Measurements on Ta2O5 (phase not stated) find a thermal conductivity of 0.12 W/(m K) (cross-plane, 0.5-2.0 um sputtered film on silicon) and a thermal conductivity of 0.2 W/(m K) (thin film coating, photothermal displacement). When B-Ta2O5 (space group C2/c) is calculated with r²SCAN, the lattice thermal conductivity along the a axis at 300 K from the Boltzmann transport equation with r2SCAN is 7.04 W/(m·K), the κph(300 K) parallel to b from the Peierls–Boltzmann equation at the r²SCAN level is 9.80 W/(m·K), the κL,c(300 K) from DFT (r2SCAN) + phonon BTE is 10.93 W/(m·K), the cutoff MFP giving half of the total lattice thermal conductivity at 300 K by the BTE with the r2SCAN meta-GGA is 44.9 nm, the four-phonon contribution to the total scattering rate of heat-carrying phonons at 300 K (BTE, r2SCAN) is 5.0 % and the ratio of lattice thermal conductivity to coefficient of linear thermal expansion at 300 K (r2SCAN) is 2.79 MW/m.
We ran rev-vdW-DF2 on Sb₃AsSeS₂ (space group Cm) (constrained to the Tl₃AsSeS₂ lattice) and found that its density of states within about 0.2 eV of the Fermi energy is 0.220 states/eV per atom.
We ran r²SCAN on RbYRuH₆ (space group F-43m) and found that its low-frequency dielectric constant is 45.4.
When CuPt₄S₈ (space group R-3m) is calculated with r²SCAN, the optical dielectric constant (real part, 633 nm) is 9.3 and the imaginary permittivity ε″ at 633 nm is 12.
We ran r²SCAN on Hf2AlSi (space group Amm2) (remark: metallic, and in good metals electrons carry most of the heat) and found that its bulk/shear modulus ratio is 1.74, its longitudinal elastic wave velocity (vl) is 5.08 km s⁻¹, its shear sound velocity is 2.90 km s⁻¹, its average speed of sound is 3.22 km s⁻¹, its Debye temperature is 366 K and its amorphous limit of the lattice thermal conductivity is 0.88 W/(m·K).
When Au2ZnSnS3Se (space group P1) is calculated with GGA-PBEsol (remark: doubtful), the hole effective mass (harmonic mean over directions) is 0.942 m_0.
When the interface of In₀.₅Ga₀.₅As₀.₁₈₇₅P₀.₈₁₂₅ with In₀.₇₅Al₀.₁₈₇₅Ga₀.₀₆₂₅P, (001) orientation, at the in-plane lattice constant of GaAs is calculated with HSE06 + spin-orbit coupling, the electron barrier from In₀.₅Ga₀.₅As₀.₁₈₇₅P₀.₈₁₂₅ into In₀.₇₅Al₀.₁₈₇₅Ga₀.₀₆₂₅P is 0.050 eV, the hole barrier from In₀.₅Ga₀.₅As₀.₁₈₇₅P₀.₈₁₂₅ into In₀.₇₅Al₀.₁₈₇₅Ga₀.₀₆₂₅P is 0.146 eV, the computed energy gap of In₀.₅Ga₀.₅As₀.₁₈₇₅P₀.₈₁₂₅ is 1.694 eV and the computed energy gap of In₀.₇₅Al₀.₁₈₇₅Ga₀.₀₆₂₅P is 1.890 eV.
We ran r²SCAN on CaFeRuSi₂ (space group I-4m2) and found that its reflectivity (450 nm) is 45 %, its reflectivity (550 nm) is 46 %, its reflectivity (633 nm) is 49 % and its reflectivity (650 nm) is 49 %.
When SrYCuTe3 (space group P21/m) is calculated with r2SCAN+rVV10 shifted to the HSE06 gap, the principal index of refraction at λ = 589 nm with vibration direction 34° from c is 3.02, the refractive index nb at 589 nm is 3.20 and the index of refraction at 48° to the a-axis for a wavelength of 589 nm is 3.25.
When SrCa₂MoO₆ (space group P2₁/c) is calculated with r²SCAN, the bulk modulus B is 111 GPa.
We ran r2SCAN+U and HSE06 on NH₄NaMnP₂O₇·3H₂O (space group Cc) and found that its stiffness coefficient c11 is 94.9 GPa, its stiffness coefficient c12 is 28.5 GPa, its stiffness coefficient c13 is 31.6 GPa, its stiffness coefficient c22 is 70.1 GPa, its stiffness coefficient c23 is 28.6 GPa and its stiffness coefficient c33 is 87.0 GPa.
We ran r²SCAN on α-PbO2-type titanium(IV) oxide (-1.5% biaxial strain in (001), no Poisson relaxation) and found that its strain energy per atom is 7.599 meV/atom and its mean in-plane stress σ∥ (positive = tensile) is -8.247 GPa.
We ran r2SCAN+rVV10 on BaSnP (space group P4/nmm) and found that its closest Sn–P contact distance is 2.45 Å and its closest Ba–P contact distance is 3.21 Å.
When Ba₄PBiO (space group I4mm) (sheared by +2.25% between the [100] and [001] axes) is calculated with HSEsol (remark: without LO-TO splitting), the maximum zone-center phonon frequency (no LO-TO splitting) is 293 cm^-1.
When Sc₃Ga (space group Immm) is calculated with r²SCAN, the bare plasma frequency ωpl is 3.30 eV, the root mean square (RMS) electron velocity on the Fermi surface is 3.21 ×10⁵ m/s, the interconnect figure of merit ρλ is 15.4 ×10⁻¹⁶ Ω m², the minimum unscreened plasma frequency is 2.89 eV, the max. plasma freq. is 3.57 eV and the resistivity–mean free path product along the best axis is 14.0 ×10⁻¹⁶ Ω m².
When BaLa3 (space group P4/mmm) is calculated with r²SCAN, the free-carrier plasma energy without interband screening is 2.43 eV, the lowest bare plasma energy over all polarisations is 1.91 eV, the energy of the lowest-lying plasmon is 8.24 eV, the Q_LSP (−ε′/ε″) at 633 nm is 0.54, the total solar absorptance of an opaque surface is 35 % and the visible transmittance T_vis at a film thickness of 10 nm is 26 %.
When CaScHf₃N₅ (space group C2/m) is calculated with GGA-PBEsol, the ΔEf is -1.87 eV/atom.
When OsTe₃ (space group Pnnm) is calculated with r2SCAN+rVV10, the computed E_gap is 0.00 eV.
When Ba₂Ag₂SnAs (space group P-6m2) is calculated with GGA-PBEsol, the electron-phonon resistivity at 300 K is 64.6 μΩ-cm.
When CsTa16C8P4Se8 (space group P3m1) is calculated with r²SCAN, the ρ is 9.52 g cm⁻³, the E_hull (compound itself excluded from the hull) is 17 meV/atom, the cohesive energy of the solid is 6.92 eV/atom and the DOS at EF is 0.27 per eV per atom.
We ran r²SCAN on Ti3Si (space group Pm-3m) and found that its orbital-resolved DOS at EF for Ti 3d (eV⁻¹ per Ti atom) is 0.90 and its orbital-resolved DOS at EF for Si 3p (eV⁻¹ per Si atom) is 0.30.
When Ca2MgAg4Ga3 (space group P-4m2) is calculated with r²SCAN, the ε2 at 0.5 eV excluding the intraband (Drude) term is 84, the ε2 at 0.75 eV excluding the intraband (Drude) term is 37, the ε2 at 1 eV excluding the intraband (Drude) term is 24, the ε2 at 1.25 eV excluding the intraband (Drude) term is 18, the ε2 at 1.5 eV excluding the intraband (Drude) term is 18 and the ε2 at 2 eV excluding the intraband (Drude) term is 7.8.
We ran r²SCAN on In₃NAsSb (space group P3m1) ([1-100] axis strained by +1%, remaining dimensions unchanged) and found that its mean nearest-neighbour distance is 2.450 Å, its minimum first-shell coordination distance d_min of In is 2.164 Å and its maximum first-shell bond length around indium is 2.746 Å.
When HgIn₄As₄Se (space group R3m) is calculated with r2SCAN + spin-orbit coupling (remark: The undoped crystal's own electrons and holes change the coefficient by 10 μV/K or more up to 10¹⁹ per cm³ at 300 K, up to 10¹⁹ at 600 K and up to 10²⁰ at 900 K, and the second set's often at heavier doping and lower temperature too. Those values, of which some even have their sign reversed, hang on the gap, and on giving electrons and holes the same relaxation time. r2SCAN can close a real gap), the intrinsic Seebeck coefficient at 600 K is -79 uV/K and the intrinsic Seebeck coefficient at 900 K is -77 uV/K.
In experiments on Cu (Fm-3m), the bulk modulus is 137.3 GPa (fcc, 300 K, resonant ultrasound spectroscopy). We ran BLYP on fcc copper and found that its bulk modulus B is 116 GPa.
When C₁₆H₁₃N₃O₄ (space group P-1) is calculated with r2SCAN+rVV10, the energy above the ground-state hull is 327 meV/atom, the cohesive energy of the solid is 5.10 eV/atom and the ρ is 1.56 g cm⁻³.
When ZnSiTeO6 (space group P-31c) is calculated with r²SCAN, the stiffness coefficient c11 is 380 GPa, the stiffness coefficient c12 is 163 GPa, the stiffness coefficient c13 is 73.3 GPa, the stiffness coefficient c33 is 207 GPa, the stiffness coefficient c44 is 48.0 GPa and the stiffness coefficient c15 is -11.2 GPa.
When AlSiTe₃ (space group P-31m) is calculated with HSE06 with spin-orbit coupling where it matters, averaged at 300 K, over all directions, the direction-averaged hole mass from HSE06 is 0.37 m_0.
We ran MACE-MPA-0 (machine-learned potential) on Bi₂RuCoO₆ (space group C2/m) and found that its atomic volume is 13.0 Å³/atom.
When MoO(SO₄) (space group P-1) is calculated with r2SCAN+U, the stiffness coefficient c24 is -13.8 GPa, the stiffness coefficient c25 is 26.1 GPa, the stiffness coefficient c26 is -44.0 GPa, the stiffness coefficient c34 is 25.3 GPa, the stiffness coefficient c35 is -35.4 GPa and the stiffness coefficient c36 is -41.3 GPa.
When TbPtGe (space group Pnma) is calculated with r²SCAN, the total DOS at the Fermi energy calculated with SOC is 0.42 per eV per atom.
When Cu3AuO2 (space group R-3m) is calculated with r2SCAN+U, the net spin moment is 0.00 μB per atom.